Formula & Symmetry & Case & expt. & Theory & Remark & Result \\
\hline
A-site-ordered perovskite CaCu3Ti4O12 & - & - & bulk modulus 212 GPa (powder, energy-dispersive X-ray diffraction to 46 GPa at room temperature) & r2SCAN & - & frequency-pressure slope of the highest phonon mode 4.7 cm-1/GPa; −d ln ω_max/d ln V 1.45; minimum mode Grüneisen parameter γ_min (ω ≥ 50 cm-1) 0.31; B_0 228 GPa \\
Sr2PtZn & Amm2 & - & - & r2SCAN & - & G 19.3 GPa; elastic modulus 49.5 GPa; Poisson ratio (ν) 0.28; mass per unit volume 6.33 g cm⁻³; bulk modulus 37.5 GPa; A_U 0.20 \\
BaPt2P3 & P21/c & at 300 K & - & r2SCAN & - & κ_L along a 2.8 W/mK; b-direction phonon thermal conductivity k_ph 2.6 W/mK; κ_ph ∥ c 2.1 W/mK \\
Li2HgZnCl6 & R3 & - & - & r2SCAN & - & computed bandgap 2.77 eV \\
V6SnP & Pm-3 & - & - & r2SCAN & - & V 3d partial density of states at the Fermi level per eV per V atom 0.99; Sn 5s partial density of states at the Fermi level per eV per Sn atom 0.009; Sn 5p partial density of states at the Fermi level per eV per Sn atom 0.13; P 3p partial density of states at the Fermi level per eV per P atom 0.056 \\
CrHfNbO6 & P42nm & - & - & HSE06 & - & optical dielectric constant 4.94; optical index n 2.22; n_max − n_min 0.137; sub-gap reflectivity R 0.144; clamped-ion polarisability 14.0 Å³ per formula unit \\
FeCoSi & Pnma & Ir substituting for Co, 12.5% Ir & - & r2SCAN & - & D(E) averaged from about 0.4 eV below to about 0.4 eV above E_F 0.614 states/eV per atom; near-E_F spin polarization -43.75 %; net μ_spin per cell 26.1 μ_B; largest atomic spin magnetic moment 2.745 μ_B \\
C24H16Cl4Cu2FeN8 & P-1 & - & - & r²SCAN+rVV10 & - & rate of change of the band gap with pressure -11.0 meV/GPa; computed derivative of the band gap with respect to ln V 0.19 eV; computed V(∂E_g^dir/∂V) -0.11 eV; bulk modulus 17.0 GPa \\
Ba2Ag3InSb4 & P-4m2 & - & - & r²SCAN+rVV10 & - & dip position in the reflection spectrum 670 nm; dip reflectance 41 % \\
SrFe3(P2O7)2 & P21/c & - & - & HSE06 & - & computed bandgap 4.01 eV \\
Rb2W3O9(TeO3) & P31c & T = 600 K & - & r2SCAN & - & κ_L along a 1.1 W/mK; b-direction phonon thermal conductivity k_ph 1.1 W/mK; κ_ph ∥ c 0.50 W/mK \\
Y3MgN & Pmmm & - & - & r2SCAN & - & atomic volume 23.7 Å^3/atom \\
MgBe7Te8 & C2 & gap: G0W0 & - & r²SCAN+rVV10 with the gap of G0W0 from r²SCAN, with independent particles & - & highest principal refractive index n_max (λ → ∞) 2.49; Wemple–DiDomenico oscillator energy 6.7 eV \\
Cs2NaCmCl6 & Fm-3m & - & - & r²SCAN+rVV10 & - & energy above hull (E_hull) 0.0 meV/atom; cohesive energy per atom 3.94 eV atom⁻¹; mass per unit volume 4.00 g cm⁻³; net magnetic moment 7 μB per formula unit; E_form (SOC) -2.466 eV atom⁻¹ \\
Fe7Si3O10(OH)8 & P1 & - & - & derived from the RPA on the spins' coupling (on r²SCAN+U's orbitals) & - & RPA stabilization energy of the lowest antiferro- or ferrimagnetic order over FM 25 meV per magnetic atom \\
double perovskite Ba2InTaO6 & - & V_O & - & r²SCAN with HSE06 band edges & further charges may be stable & E(+2/+1) - E_VBM 2.98 eV; E_CBM - E(+2/+1) 2.90 eV; E(+1/0) - E_VBM 3.07 eV; E_CBM - E(+1/0) 2.81 eV; E(0/-1) - E_VBM 5.12 eV; E_CBM - E(0/-1) 0.76 eV \\
BSF & P63mc & - & - & HSE06+D3 & - & ΔH_f -1.57 eV atom⁻¹ \\
Sc2RuZn4 & P4/nmm & - & - & r2SCAN & - & computed bandgap 0.00 eV \\
(11-1)-oriented Li2SiSe3 surface & Cc & - & - & r²SCAN+rVV10 & - & surface formation energy 0.52 J m⁻² \\
Hf(CN2)2 & Pbcn & - & - & r²SCAN+rVV10 & - & ΔH_f -0.64 eV atom⁻¹ \\
Ca4EuO(BO3)3 & Cm & - & - & r2SCAN & - & shortest B–O bond length 1.38 Å; shortest Eu–O bond length 2.23 Å; shortest Ca–O bond length 2.32 Å \\
SrGaAl & P-6m2 & - & - & r2SCAN & - & second-order elastic constant C11 111 GPa; second-order elastic constant C12 30.2 GPa; second-order elastic constant C13 17.4 GPa; second-order elastic constant C33 71.7 GPa; second-order elastic constant C44 28.0 GPa \\
stannite Cu2ZnGeS4 & I-42m & self-trapped electron & - & r2SCAN & no self-trapped carrier was found & polaron binding energy 0.00 eV \\
alpha-oxygen (O) & - & - & - & rVV10 & - & largest atomic spin magnetic moment 0.645 μ_B \\